Calculated properties

Calculations on Ga₈In₄Li₆S₅Se₁₂Zn₂ (space group P3̄m1, trigonal) with HSE06 yield a calculated direct band gap of 1.27 eV and a calculated band gap with SOC of 1.25 eV.
With HSE06, we obtain for O₆RaTa₂ (space group Pbam, orthorhombic) a calculated direct band gap of 4.94 eV, a calculated band gap with SOC of 4.29 eV and a calculated SOC-corrected minimum direct gap of 4.83 eV.
With HSE06, we obtain for AgCrP₂S₆ (space group P2/c, monoclinic) a calculated direct band gap of 2.33 eV. Measurements on it find an optical gap of 1.32 eV (300 K, absorption onset from transmission and reflection).
With HSE06, we obtain for AuCsPaTe₃ (space group Cmcm, orthorhombic) a calculated direct band gap of 1.70 eV.
Calculations on C₂H₈NCl (space group P2₁/m, monoclinic) with HSE06 yield a calculated direct band gap of 7.13 eV and a calculated band gap with SOC of 7.12 eV.
With HSE06, we obtain for C₃₀H₂₆N₄S₄ (space group P1̄, triclinic) a calculated direct band gap of 4.03 eV and a calculated band gap with SOC of 3.92 eV.
With r2SCANh, we obtain for Bi₃NbO₇ (space group C222₁, orthorhombic) a calculated direct band gap of 3.10 eV and a calculated density of 8.50 g/cc.
With HSE06, we obtain for CsScSe₃Zn (space group Cmcm, orthorhombic) a calculated direct band gap of 2.66 eV and a calculated band gap with SOC of 2.50 eV.
With GW (G0W0@r2SCAN), we obtain for Cl₈Hg₂PdTl₂ (space group C2/m, monoclinic) a calculated direct band gap of 3.68 eV, a Z_VBM of 0.75, a QP weight at the CBM of 0.77, a calculated band gap with SOC of 3.60 eV and a calculated SOC-corrected minimum direct gap of 3.62 eV.
With HSE06, we obtain for CuNi₂O₃ (space group Ama2, orthorhombic) a calculated direct band gap of 3.03 eV, a calculated density of 6.75 g/cc and an energy relative to competing phases of 41 meV/atom.
With r2SCAN+U, we obtain for Ca₂CoO₆V (space group P2₁/m, monoclinic) a calculated direct band gap of 1.62 eV.
With r2SCAN, we obtain for AgO₃Sb (space group Fd3̄m, cubic) a calculated direct band gap of 0.91 eV. As measured, it has a band gap of 2.3 eV (powder, spectroscopic ellipsometry).